Calculated properties

Compound, Symmetry, System, observed, Method, Remark, Cell volume per atom [Å3/atom]
AgGa8, "I4/mmm, #139", -, -, r2SCAN, -, 18
CaCu2O4, "Pmna, #53", -, -, r2SCAN, -, 12
C6H8F4Hg2N2, "P-1, #2", -, -, rVV10, -, 10
BaNdCuO2(BO3), P4bm, -, -, r2SCAN, -, 13
CaGa2Te4, Cccm, -, -, r2SCAN+rVV10, -, 31
NaLuSO, Fdd2, -, -, HSE06, doubtful: the cell's symmetry or starting geometry may have kept it from a lower structure, 17
Ca23CuSn4O32, Amm2, -, -, r2SCANh, -, 14
NbRh2, "Cmmm, #65", -, -, optB88-vdW, -, 15
AlNbO4, F-43m, -, -, BEEF-vdW, -, 24
CsSb(PO4)2, "R-3, #148", -, "CsSb(PO4)2 (P-3): volume 15.50 Å³/atom (293 K, diffraction)", r2SCAN, -, 16
perovskite KZnF3, -, at 5 GPa, KZnF3 (Pm-3m) at ambient pressure: volume 13.29 Å³/atom (diffraction), TPSS, -, 13
LaNbS4, C2/c, -, -, MS1, -, 24
InGaP2, Cmmm, -, -, PBEsol, -, 24
Nb2NiGe, P21/m, -, -, r2SCAN, -, 16
Sr4Th3ZrN8, "R-3m, #166", -, -, r2SCAN, -, 17
SrAuZn3, Fmm2, -, -, LDA, -, 19
CuAgCoBr4, I-4, -1.5% uniaxial strain along [110], -, r2SCAN+rVV10, -, 26
CaIn, Pm-3m, -, -, HSE06, -, 29
AgTlTe, Pnma, -, volume 27.44 Å³/atom (diffraction), HSE06, -, 29
CdAlSbSe, R3m, -, -, r2SCAN, -, 29
Mn4ZnGaC2, "P-6m2, #187", -, -, r2SCAN, doubtful, 11
TiNiSi-type TbPdAl, -, -, -, r2SCAN, -, 20
Cd2Hg4S3Se3, "Cm, #8", -0.8% biaxial strain in the (100) plane, -, WC, -, 27
LiTaN2, "I-42d, #122", -, -, r2SCAN, -, 13